First-principles data

compound  space group  case  theory  result  lab value
ordered Hf0.5Zr0.5N  Pm, #6  nitrogen-site carbon (C_N) (site 1 of 6), sublattice concentration 1/12  r²SCAN  cell length a 5.595 Å; lattice constant b 3.227 Å; lattice parameter c 7.912 Å; mean distance between the dopant and its 6 nearest neighbours 2.268 Å; ΔV_atom/V_atom 0.642 %  -
PdCoSbAs  Pmm2, #25  -  r²SCAN  cell length a 3.771 Å; lattice constant b 5.366 Å; lattice parameter c 6.722 Å; crystal density 8.841 g/cc; average nearest-neighbour interatomic distance 2.493 Å; mean nearest-neighbour (NN) distance of antimony for a coordination number of 6 2.621 Å  -
wurtzite InN  P6_3mc, #186  (0001) biaxial strain, ε = +3%  GGA-PBEsol  cell length a 3.637 Å; lattice parameter c 5.561 Å; crystal density 6.716 g/cc; average nearest-neighbour interatomic distance 2.175 Å; minimum first-shell coordination distance d_min of In 2.175 Å; first-shell In bond distance (max.) 2.185 Å  unstrained InN (P63mc): density = 6.81 g/cm³ (298 K); unstrained InN (wurtzite, P63mc): a = 3.545, c = 5.703 Å (298 K)
Ru2CaAs2  I4/mmm, #139  -  GGA-PBEsol  cell length a 4.165 Å; lattice parameter c 10.21 Å; crystal density 7.348 g/cc; average nearest-neighbour interatomic distance 2.574 Å  -
hexagonal ZnTe  P6_3mc, #186  -  GGA-PBEsol  cell length a 4.269 Å; lattice parameter c 7.029 Å; crystal density 5.776 g/cc; average nearest-neighbour interatomic distance 2.620 Å; minimum first-shell coordination distance d_min of Zn 2.620 Å; first-shell Zn bond distance (max.) 2.626 Å  a = 4.31, c = 7.09 Å (wurtzite, 298 K); ZnTe (F-43m): density = 5.65 g/cm³
B3 BeS  -  -  GGA-PBEsol  cell length a 4.837 Å; crystal density 2.411 g/cc; average nearest-neighbour interatomic distance 2.094 Å; minimum first-shell coordination distance d_min of Be 2.094 Å; first-shell Be bond distance (max.) 2.094 Å  a = 4.86 Å (sphalerite, powder), density = 2.37 g/cm³ (cubic, theoretical density)
SnInAg2  P4/mmm, #123  -  r²SCAN  cell length a 4.397 Å; lattice parameter c 4.358 Å; crystal density 8.854 g/cc; average nearest-neighbour interatomic distance 3.095 Å  -
WTaSe2Te2  P3m1, #156  tellurium-site antimony (Sb_Te) (next to 3 Ta), sublattice concentration 1/8  r2SCAN+D3(BJ)  cell length a 3.453 Å; lattice parameter c 13.71 Å; mean distance between the dopant and its 3 nearest neighbours 2.896 Å; ΔV_atom/V_atom -1.020 %  -
wurtzite SiC  -  (11-20) biaxial strain, ε = +0.8%  GGA-PBEsol  cell length a 3.092 Å; lattice parameter c 5.087 Å; crystal density 3.178 g/cc; average nearest-neighbour interatomic distance 1.888 Å; minimum first-shell coordination distance d_min of Si 1.888 Å; first-shell Si bond distance (max.) 1.909 Å  unstrained SiC (2H wurtzite, P63mc): density = 3.2 g/cm³ (single crystal, X-ray density, X-ray diffraction); unstrained SiC (2H, P63mc): a = 3.08 Å (approximate value)
marcasite-type RuAs2  Pnnm, #58  (001) biaxial strain, ε = +1%  GGA-PBEsol  cell length a 5.486 Å; lattice constant b 6.233 Å; lattice parameter c 2.951 Å; crystal density 8.259 g/cc; average nearest-neighbour interatomic distance 2.458 Å; minimum first-shell coordination distance d_min of Ru 2.458 Å  RuAs2 (Pnnm): a = 5.428, b = 6.183, c = 2.969 Å (diffraction, on the paper's own axes); unstrained RuAs2 (anduoite (marcasite type), Pnnm): density = 8.25 g/cm³
rock-salt NaF  Fm-3m, #225  3 GPa  GGA-PBEsol  cell length a 4.552 Å; crystal density 2.956 g/cc; average nearest-neighbour interatomic distance 2.276 Å; minimum first-shell coordination distance d_min of Na 2.276 Å; first-shell Na bond distance (max.) 2.276 Å; volume change -5.102 %  NaF (cubic, Fm-3m) at ambient pressure: a = 4.62 Å, density = 2.79 g/cm³ (single crystal, 298 K)
ordered Ga0.5Al0.5N  R3m, #160  (0001) biaxial strain, ε = +1.6%  GGA-PBEsol  cell length a 3.191 Å; lattice parameter c 15.28 Å; crystal density 4.612 g/cc; average nearest-neighbour interatomic distance 1.918 Å; minimum first-shell coordination distance d_min of Al 1.892 Å; first-shell Al bond distance (max.) 1.931 Å  -
fluorite-type CoSi2  -  2 GPa  GGA-PBEsol  cell length a 5.295 Å; crystal density 5.151 g/cc; average nearest-neighbour interatomic distance 2.293 Å; minimum first-shell coordination distance d_min of Si 2.293 Å; first-shell Si bond distance (max.) 2.293 Å; volume change -1.002 %  CoSi2 (CaF2 type, Fm-3m) at ambient pressure: density = 4.92 g/cm³; CoSi2 (fluorite type, Fm-3m) at ambient pressure: a = 5.376 Å
NiAs-type FeTe  -  -  GGA-PBEsol  cell length a 4.064 Å; lattice parameter c 4.981 Å; crystal density 8.551 g/cc; average nearest-neighbour interatomic distance 2.573 Å; shortest nearest-neighbor distance 2.491 Å  a = 3.8, c = 5.65 Å (NiAs type); FeTe (P4/nmm): density = 6.8 g/cm³
AlH3  R-3c, #167  1.5 GPa  GGA-PBEsol  cell length a 4.276 Å; lattice parameter c 11.70 Å; crystal density 1.614 g/cc; average nearest-neighbour interatomic distance 1.718 Å; minimum first-shell coordination distance d_min of Al 1.718 Å; first-shell Al bond distance (max.) 1.718 Å  AlH3 (R-3c) at ambient pressure: density = 1.48 g/cm³; AlH3 (α, R-3c) at ambient pressure: a = 4.449, c = 11.804 Å
ordered Sn0.25Ge0.75  R3m, #160  -  r²SCAN  cell length a 4.180 Å; lattice parameter c 20.50 Å; crystal density 5.404 g/cc; average nearest-neighbour interatomic distance 2.510 Å; minimum interatomic distance excluding H atoms 2.456 Å  -